Computed values

Co₂K₄Rb₂O₅ (space group P4₂/mnm) by r²SCAN+U => total magnetic moment per atom 0.00 μB/atom
Ti₂N (space group R3̄m) by RPA@r²SCAN => formation energy per atom -1.24 eV atom⁻¹; vs lab value: Ti2N (P42/mnm): formation enthalpy = -397.4 kJ/mol (handbook value quoted as experimental)
InGeSe (space group R-3m), (0001) surface, ending in Se over In, from the bulk band edges by HSE06 => surface electron affinity χ 4.65 eV
amorphous In–Sn–Zn–O (14.7 at.% In, 13.5 at.% Sn, 11.5 at.% Zn and 60.4 at.% O) by r²SCAN+rVV10 (remark: a learned potential made the glass) => constant-volume specific heat (harmonic approximation, 100 K) 0.175 J/g·K, constant-volume specific heat (harmonic approximation, 150 K) 0.254 J/g·K, constant-volume specific heat (harmonic approximation, 200 K) 0.314 J/g·K, constant-volume specific heat (harmonic approximation, 250 K) 0.359 J/g·K, constant-volume specific heat (harmonic approximation, 300 K) 0.390 J/g·K, constant-volume specific heat (harmonic approximation, 400 K) 0.430 J/g·K
Ag₃MgSc₂ (space group P4/mmm) by r²SCAN => number of electrons in occupied 3d states per Sc atom 1.9, normalized first moment of the occupied Sc 3d projected density of states about EF -1.79 eV, number of electrons in occupied 4d states per Ag atom 9.8, normalized first moment of the occupied Ag 4d projected density of states about EF -5.35 eV
wurtzstannite ZnCu₂SiSe₄, Cu(Zn), growth conditions most conducive to defect formation by r²SCAN with HSE06 band edges => E_form (EF at midgap) -0.21 eV
V₂O₅ (space group C2/m) by r²SCAN + spin-orbit coupling => σ/τ in the direction of maximum conductivity at zero doping and T = 900 K 0.00016 ×10¹⁸ per Ω m s, second-largest principal value of intrinsic σ/τ at 900 K 8.8e-05 ×10¹⁸ per Ω m s, undoped electrical conductivity over relaxation time along the third principal axis at 900 K 4.1e-05 ×10¹⁸ per Ω m s
ordered In₀.₅Ga₀.₅P (space group P3m1), pressure: 1 GPa by PBEsol (remark: without LO-TO splitting) => highest optical phonon frequency at Γ 359 cm-1; vs lab value: In0.5Ga0.5P (alloy, F-43m) at ambient pressure: highest zone-centre phonon = 372 cm⁻¹ (infrared transmission)
MoVGe₄ (space group Cmmm) by r²SCAN => near-Fermi-level density of states (DOS, window half-width ≈ 0.2 eV) 0.389 states/eV per atom, Drude ħω_p (rms average over x, y and z) 3.617 eV, direction-averaged ρλ 16.92 10⁻¹⁶ Ω m²
Lu3RhNi2 (space group P4/mmm) by PBEsol => compression modulus 115 GPa
GaAs, Liᵢ-Cu(Ga) complex by HSE06 (remark: shallow levels aren't counted) => maximum stable defect charge q 0 e, minimum stable defect charge q -1 e
CaCu4Al6 (space group P-6m2) by r²SCAN => number of electrons in occupied 3d states per Cu atom 9.7, normalized first moment of the occupied Cu 3d projected density of states about EF -4.06 eV, number of electrons in occupied 3p states per Al atom 2.5, normalized first moment of the occupied Al 3p projected density of states about EF -3.85 eV
Ag3Sn2Ge3P6 (space group I-43m) by r²SCAN => one-dimensional rms displacement of Ag atoms at 0 K 0.047 angstrom, one-dimensional rms displacement of Sn atoms at 0 K 0.039 angstrom, one-dimensional rms displacement of Ge atoms at 0 K 0.040 angstrom, one-dimensional rms displacement of P atoms at 0 K 0.048 angstrom
Rb4Mg3SnCl12 (space group Im-3m) by r²SCAN+rVV10 shifted to the HSE06 gap => direct absorption onset at α = 10 μm⁻¹ 4.78 eV, coefficient of direct absorption for 589 nm light 0.00 per μm, ideal PCE at 0.5 μm absorber thickness (direct transitions only) 0.0 %
GaAu₆Ge (space group P1̄) by r²SCAN => electric field gradient Vzz at Ga -8.27 ×10²¹ V/m², asymmetry parameter of the electric field gradient at Ga 0.44, magnitude of CQ(Ga) 34.2 MHz, highest nuclear quadrupole resonance frequency of gallium 17.6 MHz, electric field gradient Vzz at Ge -5.91 ×10²¹ V/m², asymmetry parameter of the electric field gradient at Ge 0.09
Cs₃HTe₂ (space group P2₁/c) by r²SCAN+rVV10 => hole polaron level above the VBM 0.61 eV, EST(h⁺) 0.21 eV